Calculated properties

Compound & Space group & System & Theory & Remark & Result & experimental value \\
\hline
pentabismuth heptaoxide nitrate & No. 14 & Mg$_{\mathrm{Bi}}$, on the 4e position, fractional coordinates 0.3, 0.56, 0.41 & HSE06 & further charges may be stable & E(-/0) - E$_{VBM}$ 0.68 eV; E$_{CBM}$ - E(-/0) 3.24 eV & - \\
CrSeS & No. 160 & - & HSE06 & - & theoretical band-gap energy 0.00 eV & - \\
β-trilithium nitride & No. 194 & shear strain of +3% between the [11-20] and [1-100] directions & GLLB-SC & - & m$_h$* (harmonic average over directions) 1.213 m0 & - \\
PtNa$_2$H$_2$F$_8$ & No. 12 & - & HSE06 & - & theoretical smallest direct band-gap energy E$_g$,dir 4.77 eV; theoretical fundamental gap including spin–orbit effects 4.58 eV & - \\
CuEuP$_2$O$_7$ & No. 2 & - & r²SCAN+U & - & spontaneous magnetization 0.55 T; DOS spin polarization at E$_F$ 100 % & - \\
Zn$_3$RuBa & No. 74 & - & r²SCAN & - & average Bader volume of Ba 27.6 Å^3; average Bader volume of Ru 24.0 Å^3; average Bader volume of Zn 19.8 Å^3 & - \\
Fe$_3$Ba$_3$Se$_7$ & No. 186 & - & HSE06 & - & theoretical band-gap energy 2.00 eV & - \\
cubic Laves phase erbium dialuminide (111) surface & - & - & r²SCAN & - & E$_{surf}$ 1.43 J/m^2 & - \\
Sn$_5$BiSe$_7$ & No. 63 & - & r²SCAN+rVV10 & - & bismuth 6s density of states at the Fermi energy per eV per bismuth atom 0.009; bismuth 6p density of states at the Fermi energy per eV per bismuth atom 0.22; tin 5s density of states at the Fermi energy per eV per tin atom 0.25; tin 5p density of states at the Fermi energy per eV per tin atom 0.11; selenium 4p density of states at the Fermi energy per eV per selenium atom 0.36 & - \\
V4MnFe2 & C2/m & - & r²SCAN & - & theoretical band-gap energy 0.00 eV & - \\
AlRuZr & No. 63 & - & r²SCAN & - & volume-specific absorption cross-section σ$_{abs}$/V of a small sphere in H₂O (400–700 nm) 13 μm²/μm³; volume-specific absorption cross-section σ$_{abs}$/V of a small sphere in H₂O (700–1350 nm) 6.6 μm²/μm³ & - \\
Pt$_6$Mg$_8$Sb & No. 148 & - & r²SCAN & - & intensity reflection coefficient at 450 nm 54 %; intensity reflection coefficient at 550 nm 59 %; intensity reflection coefficient at 633 nm 62 %; intensity reflection coefficient at 650 nm 63 % & - \\
Bi$_3$Ba$_4$O$_{11}$ & No. 38 & - & r²SCAN & - & 5p-projected electron count per Ba site in the occupied bands 5.9; DOS-weighted average of E − E$_F$ over occupied Ba 5p states -11.99 eV; 6s-projected electron count per Bi site in the occupied bands 1.1; DOS-weighted average of E − E$_F$ over occupied Bi 6s states -9.41 eV; 6p-projected electron count per Bi site in the occupied bands 1.2; DOS-weighted average of E − E$_F$ over occupied Bi 6p states -4.76 eV & - \\
AlIrZrBa & No. 216 & - & WC & without LO-TO splitting & highest-frequency Γ mode without LO–TO splitting 231 cm-1 & - \\
Zn$_2$TeSe & No. 156 & - & r²SCAN and r²SCAN+rVV10 & - & high-frequency dielectric constant ε$_∞$ 7.07; ionic contribution to the dielectric constant 2.77; refractive index (RI) 2.66; birefringence magnitude 0.031; below-gap reflectance 0.206; electronic polarizability 16.1 Å³ per formula unit & - \\
amorphous (MgO)$_{0.5}$(SiO$_2$)$_{0.5}$ & - & - & r²SCAN+rVV10 & a learned potential made the glass & volumetric mass density 2.74 g/cm³ & - \\
Co$_{11}$Tm$_3$B$_4$ & No. 191 & - & r²SCAN & - & 5d-projected electron count per Tm site in the occupied bands 2.3; DOS-weighted average of E − E$_F$ over occupied Tm 5d states -2.93 eV; 3d-projected electron count per Co site in the occupied bands 7.8; DOS-weighted average of E − E$_F$ over occupied Co 3d states -2.51 eV; 2p-projected electron count per B site in the occupied bands 2.7; DOS-weighted average of E − E$_F$ over occupied B 2p states -4.15 eV & - \\
CuPtNiMn & No. 216 & - & r²SCAN & - & crystal density 11.9 g/cm³ & - \\
La$_2$Pt$_4$Ge$_3$Bi & No. 115 & - & r²SCAN & - & spectral extent of optical hyperbolicity 0.00 eV; mean ε2 over 800–2500 nm (interband only, no Drude term) 31 & - \\
yttrium indate & No. 185 & - & HSE06 & - & theoretical smallest direct band-gap energy E$_g$,dir 3.91 eV; theoretical fundamental gap including spin–orbit effects 3.60 eV; crystal density 6.00 g/cm³; energy above the convex hull of competing phases 1 meV/atom & band gap 3.8 eV (powder, diffuse reflectance edge) \\
CaSrS$_2$ & No. 166 & - & r²SCAN and r²SCAN+rVV10 & - & frequency of the highest polar LO mode 329 cm-1 & - \\
1T-hafnium(IV) telluride & - & - & LDA+SOC & - & N(E) within ~0.4 eV of E$_F$ 0.324 states/eV per atom & - \\
CuMg$_2$P$_2$O$_8$ & No. 2 & - & r²SCAN & - & bulk elastic modulus 92 GPa & - \\
RbNbBr3Cl3 & R3m & - & r²SCAN+rVV10 & - & volume per atom 33.0 A^3/atom & - \\